First-principles data

When MgTaN2 (I4_1/amd, No. 141) is calculated with r2SCAN meta-GGA, the magnetic moment is 0.0 μB/atom.

We ran r2SCAN meta-GGA on aluminate sodalite Ca4Al6O12S and found that its highest polar longitudinal frequency is 910 cm-1.

When Fe6AlSnC2 (Fm-3m, No. 225) is calculated with DFT (PBEsol), the magnetic moment is 0.1 μB/atom.

We ran DFT-LDA on HgSiTe (Pmmn, No. 59) (fixed HgSiSe cell) and found that its density of states within about 0.2 eV of the Fermi level is 0.396 states/eV per atom.

When the (321) surface of Sc3MgRh4 (Im-3m) is calculated with r2SCAN meta-GGA, the surface energy is 2.0 J/m2.

We ran HSE06 hybrid DFT on BaBiO2Cl (Cmcm, No. 63) and found that its calculated band gap is 4.3 eV. As measured, it has a band gap of 3.71 eV (powder, UV-vis diffuse reflectance).

We ran HSE06 hybrid DFT on C26H32N4NiO4P2S4 (P-1) and found that its calculated least direct gap is 3.92 eV.

When TaOs2 (Cmcm, No. 63) is calculated with r2SCAN meta-GGA, the density is 20.22 g/cm³, the energy above competing phases is 213 meV/atom, the cohesive energy is 8.11 eV/atom and the states at Fermi level is 1.02 per eV per atom.

We ran r2SCAN meta-GGA on MnNiGa2 (P4/mmm) and found that its magnetic moment is 0.8 μB/atom.

When Ba7Ca2Mn3V2O20 (R-3m, No. 166) is calculated with r2SCAN+U, the hole mass (in the ab plane) is 1.9 m_e.

When Sr2Cu2ZnO2Se2 (I4/mmm, No. 139) is calculated with r2SCAN + spin-orbit coupling (remark: The undoped crystal's own electrons and holes change the coefficient by 10 μV/K or more up to 10¹⁸ per cm³ at 900 K, and the second set's often at heavier doping and lower temperature too. Those values hang on the gap, and on giving electrons and holes the same relaxation time. r2SCAN usually makes a gap too narrow. HSE06 gives these bands a gap of 1.86 eV), the undoped Seebeck coefficient (a, 600 K) is -553 μV/K, the undoped Seebeck coefficient (a, 900 K) is -354 μV/K, the undoped Seebeck coefficient (c, 600 K) is -968 μV/K and the undoped Seebeck coefficient (c, 900 K) is -659 μV/K.

We ran r2SCAN meta-GGA on ordered Cd0.5Hg0.5Se (R3m, No. 160) and found that its calculated band gap is 0.0 eV.

We ran r2SCAN meta-GGA on Ni6CuAl5 (Immm, No. 71) and found that its resistivity times mean free path along worst axis is 9.35 ×10⁻¹⁶ Ω m².

When KLaSiS4 (P21) is calculated with r2SCAN+rVV10, the energy above hull is 0.0 meV/atom, the cohesive energy is 4.89 eV/atom and the density is 3.12 g/cm³. When KLaSiS4 (monoclinic) is measured, the density is 3.127 g/cm³ (single crystal, from X-ray cell).

We ran HSE06 hybrid DFT on Rh2ZnIn (P4/mmm, No. 123) (fixed Rh2ZnAl cell) and found that its density of states within about 0.2 eV of the Fermi level is 0.228 states/eV per atom and its mean Fermi velocity is 8.477 10⁵ m/s.

When BaP5 (P2_1/m, No. 11) is calculated with r2SCAN+rVV10, the states at the Fermi level is 0.33 per eV per atom.